DFT results

Within HSE06, CH5B9Br5Cs (P4/nmm) is found to have an electronic permittivity of 2.93, a refractive index of 1.71, a birefringence of 0.008, a reflectance below the gap of 0.069 and an electronic polarisability of 34.1 Å³ per formula unit. Pb2O5S (C2/m) was studied in r2SCAN, where its electronic permittivity equals 3.81, its ionic permittivity equals 20.9, its refractive index equals 1.95, its birefringence equals 0.104, its reflectance below the gap equals 0.104 and its electronic polarisability equals 14.5 Å³ per formula unit. When Pb2O5S (C2/m) is measured, the refractive index is 2.036 (visible-light mineral optics).